First-principles data

Q: What does PBEsol+DMFT give for PdOsSc2 (space group P4/mmm, #123)?
A: The linear specific heat coefficient γ is 2.712 mJ/(mol K²).

Task: estimate the DFT (r2SCAN) result for LaCu2Sn2 (space group I4/mmm).
Answer: energy above the convex hull 19 meV per atom, atomization energy per atom 4.13 eV per atom, D(EF) 0.30 per eV per atom, Sommerfeld constant without mass enhancement 3.50 mJ/(mol K²), ρ 7.69 g/cm³ and DFT+SOC formation energy -0.483 eV per atom

Q: What does DFT (r2SCAN) give for amorphous W67N28P5 (remark: a learned potential made the glass)?
A: The total DOS at the Fermi level is 0.45 per eV per atom and the bare Sommerfeld coefficient is 1.3 ×10⁻⁴ k_B/K per atom.

Task: estimate the PBEsol+DMFT result for NbRuSr2O6 (space group Fm-3m, #225).
Answer: linear specific heat coefficient γ 39.82 mJ/(mol K²)

Task: estimate the PBEsol+DMFT result for Mo2TaC (space group P63/mmc, #194).
Answer: linear specific heat coefficient γ 7.404 mJ/(mol K²)

Q: What does DFT (r2SCAN) give for In2FeHf6 (space group P-62m, #189)?
A: The energy above the convex hull is 16 meV per atom, the atomization energy per atom is 5.48 eV per atom, the D(EF) is 0.85 per eV per atom, the Sommerfeld constant without mass enhancement is 18.00 mJ/(mol K²), the ρ is 12 g/cm³ and the DFT+SOC formation energy is -0.192 eV per atom.

Q: What does DFT (PBEsol) give for Al2SiSe (space group I-42d)?
A: The lowest ω_opt(Γ) (< 0 if imaginary) is 87.57 cm^-1, the average linear thermal expansion coefficient at 300 K is 3.617 ppm/K, the average Grüneisen parameter at 300 K is 0.441, the Cp at 300 K is 87.40 J/(mol K) and the absolute entropy at 298.15 K is 110.00 J/(mol K).

Task: estimate the DFT (r2SCAN) result for pyrochlore terbium titanate (Tb2Ti2O7).
Answer: molar heat capacity at constant volume at 50 K 43 J/(mol K), molar heat capacity at constant volume at 100 K 92 J/(mol K), molar heat capacity at constant volume at 200 K 172 J/(mol K), molar heat capacity at constant volume at 298 K 213 J/(mol K), molar heat capacity at constant volume at 600 K 255 J/(mol K) and molar heat capacity at constant volume at 1000 K 267 J/(mol K)

Q: What does r2SCAN+U give for Cr2Sr3O6 (space group I4/mmm, #139)?
A: The energy above the convex hull is 40 meV per atom, the D(EF) is 0.018 per eV per atom, the Sommerfeld constant without mass enhancement is 0.4 mJ/(mol K²) and the ρ is 5.11 g/cm³.

Q: What does DFT (r2SCAN) give for Ba3SeO6 (space group R-3, #148)?
A: The molar heat capacity at constant volume at 50 K is 62 J/(mol K), the molar heat capacity at constant volume at 100 K is 110 J/(mol K), the molar heat capacity at constant volume at 200 K is 169 J/(mol K), the molar heat capacity at constant volume at 298 K is 202 J/(mol K), the molar heat capacity at constant volume at 600 K is 235 J/(mol K) and the molar heat capacity at constant volume at 1000 K is 244 J/(mol K).

Task: estimate the DFT (r2SCAN) result for Ba2Mg4SnGe3 (space group P-4m2).
Answer: energy above the convex hull 29 meV per atom, atomization energy per atom 3.11 eV per atom, D(EF) 0.20 per eV per atom, Sommerfeld constant without mass enhancement 4.7 mJ/(mol K²), ρ 4.58 g/cm³ and DFT+SOC formation energy -0.534 eV per atom

Task: estimate the r2SCAN+rVV10 result for germanium-silicon-tellurium glass (10 at.% Ge, 37 at.% Si and 53 at.% Te) (remark: a learned potential made the glass).
Answer: vibrational entropy at 300 K 4.61 k_B per atom and zero-point vibrational energy (ZPVE) 33.6 meV per atom

Q: What does r2SCAN, harmonic, at constant volume give for Nb3HfC4 (space group R-3m, #166)?
A: The CV(298 K) from r2SCAN harmonic phonons is 148.8 J/(mol K).

Q: What does DFT (r2SCAN) give for AgZn2AlO4 (space group I-42m)?
A: The molar heat capacity at constant volume at 50 K is 37.6 J/(mol K), the molar heat capacity at constant volume at 100 K is 72.8 J/(mol K), the molar heat capacity at constant volume at 200 K is 125.6 J/(mol K), the molar heat capacity at constant volume at 298 K is 154.4 J/(mol K), the molar heat capacity at constant volume at 600 K is 185.6 J/(mol K) and the molar heat capacity at constant volume at 1000 K is 194.4 J/(mol K).

Q: What does DFT (r2SCAN) give for Nb3B2S (space group P63/mmc, #194)?
A: The energy above the convex hull is 87 meV per atom, the atomization energy per atom is 6.65 eV per atom, the D(EF) is 0.35 per eV per atom, the Sommerfeld constant without mass enhancement is 4.98 mJ/(mol K²) and the ρ is 6.80 g/cm³.

Task: estimate the r2SCAN, harmonic, at constant volume result for CaAs2O6 (space group P-31m).
Answer: CV(298 K) from r2SCAN harmonic phonons 154.8 J/(mol K)

Task: estimate the DFT (r2SCAN) result for NbAs (space group I41md).
Answer: average linear thermal expansion coefficient at 300 K 6.352 ppm/K, average Grüneisen parameter at 300 K 1.503, Cp at 300 K 46.16 J/(mol K) and absolute entropy at 298.15 K 54.80 J/(mol K)
Experimentally, it has a heat capacity of 46.08 J/(mol K) (Weyl semimetal phase, single crystal, 300 K, thermal relaxation calorimetry).

Task: estimate the r2SCAN+U, harmonic, at constant volume result for BiCu3Co4O12 (space group Im-3).
Answer: phonon heat capacity at 298 K in the harmonic approximation (r2SCAN+U) 358 J/(mol K)

Task: estimate the DFT (r2SCAN) result for ordered CuIn0.5Ga0.5S2 (space group I-42m, #121).
Answer: vibrational entropy at 50 K 15.2 J/(mol K), vibrational entropy at 100 K 43.2 J/(mol K), vibrational entropy at 200 K 90.4 J/(mol K), vibrational entropy at 298 K 125.2 J/(mol K), vibrational entropy at 600 K 191.2 J/(mol K) and vibrational entropy at 1000 K 241.2 J/(mol K)

Task: estimate the DFT (r2SCAN) result for Yb2Na4SiP4 (space group Cc, #9).
Answer: energy above the convex hull 15 meV per atom, atomization energy per atom 3.25 eV per atom, D(EF) 0.31 per eV per atom, Sommerfeld constant without mass enhancement 8.0 mJ/(mol K²), ρ 4.01 g/cm³ and DFT+SOC formation energy -0.833 eV per atom

Q: What does PBEsol+DMFT give for layered perovskite SRO214 (Sr2RuO4) (space group I4/mmm, #139)?
A: The linear specific heat coefficient γ is 18.865 mJ/(mol K²).
Experimentally, it has a Sommerfeld coefficient of 38.99 mJ/(mol K²) (K2NiF4-type, specific heat).

Q: What does DFT (r2SCAN) give for IrGa3 (space group Imm2)?
A: The energy above the convex hull is 80 meV per atom, the atomization energy per atom is 4.24 eV per atom, the D(EF) is 0.11 per eV per atom, the Sommerfeld constant without mass enhancement is 1.04 mJ/(mol K²), the ρ is 10.38 g/cm³ and the DFT+SOC formation energy is -0.314 eV per atom.
Experimentally, IrGa3 (P42/mnm) has a formation enthalpy of -165 kJ/mol (298 K, direct synthesis calorimetry).

Q: What does DFT (r2SCAN) give for AuPt3Ba2Si4 (space group P-4m2, #115)?
A: The energy above the convex hull is 142 meV per atom, the atomization energy per atom is 5.09 eV per atom, the D(EF) is 0.47 per eV per atom, the Sommerfeld constant without mass enhancement is 11.1 mJ/(mol K²), the ρ is 9.71 g/cm³ and the DFT+SOC formation energy is -0.762 eV per atom.

Q: What does DFT (r2SCAN) give for Zn3RhBa (space group Imma, #74)?
A: The energy above the convex hull is 0.0 meV per atom, the atomization energy per atom is 2.78 eV per atom, the D(EF) is 0.41 per eV per atom, the Sommerfeld constant without mass enhancement is 4.80 mJ/(mol K²) and the ρ is 6.49 g/cm³.

Q: What does DFT (r2SCAN) give for V2Ta4C3S3 (space group C2/c, #15)?
A: The energy above the convex hull is 147 meV per atom, the atomization energy per atom is 6.93 eV per atom, the D(EF) is 0.37 per eV per atom, the Sommerfeld constant without mass enhancement is 10.6 mJ/(mol K²), the ρ is 10.16 g/cm³ and the DFT+SOC formation energy is -0.847 eV per atom.

Q: What does DFT (r2SCAN) give for In14Ca13 (space group C2/m, #12)?
A: The energy above the convex hull is 38 meV per atom, the atomization energy per atom is 2.80 eV per atom, the D(EF) is 0.46 per eV per atom, the Sommerfeld constant without mass enhancement is 29.2 mJ/(mol K²) and the ρ is 4.50 g/cm³.

Task: estimate the DFT (r2SCAN) result for ZrZn7 (space group P4/mmm).
Answer: energy above the convex hull 88 meV per atom, atomization energy per atom 2.13 eV per atom, D(EF) 0.28 per eV per atom, Sommerfeld constant without mass enhancement 5.28 mJ/(mol K²) and ρ 7.50 g/cm³

Q: What does DFT (r2SCAN) give for GaCu2Pt3 (space group Cmmm, #65)?
A: The energy above the convex hull is 12 meV per atom, the atomization energy per atom is 5.02 eV per atom, the D(EF) is 0.31 per eV per atom, the Sommerfeld constant without mass enhancement is 4.38 mJ/(mol K²), the ρ is 15.71 g/cm³ and the DFT+SOC formation energy is -0.382 eV per atom.

Task: estimate the DFT (r2SCAN) result for Ti5Si2Bi (space group I4/mcm, #140).
Answer: energy above the convex hull 25 meV per atom, atomization energy per atom 4.98 eV per atom, D(EF) 0.84 per eV per atom, Sommerfeld constant without mass enhancement 15.76 mJ/(mol K²), ρ 6.19 g/cm³ and DFT+SOC formation energy -0.591 eV per atom

Q: What does DFT (r2SCAN) give for HfSc2 (space group C2/m, #12)?
A: The energy above the convex hull is 20 meV per atom, the atomization energy per atom is 4.79 eV per atom, the D(EF) is 0.75 per eV per atom, the Sommerfeld constant without mass enhancement is 5.34 mJ/(mol K²), the ρ is 6.25 g/cm³ and the DFT+SOC formation energy is 0.015 eV per atom.

Task: estimate the DFT (r2SCAN) result for PtPdRuTa (space group Pmmm, #47).
Answer: energy above the convex hull 55 meV per atom, atomization energy per atom 6.51 eV per atom, D(EF) 0.67 per eV per atom, Sommerfeld constant without mass enhancement 6.32 mJ/(mol K²), ρ 16.15 g/cm³ and DFT+SOC formation energy -0.503 eV per atom

Task: estimate the DFT (r2SCAN) result for TaPt4Zn3 (space group P4/mmm).
Answer: energy above the convex hull 9 meV per atom, atomization energy per atom 5.04 eV per atom, D(EF) 0.29 per eV per atom, Sommerfeld constant without mass enhancement 5.44 mJ/(mol K²), ρ 16.37 g/cm³ and DFT+SOC formation energy -0.629 eV per atom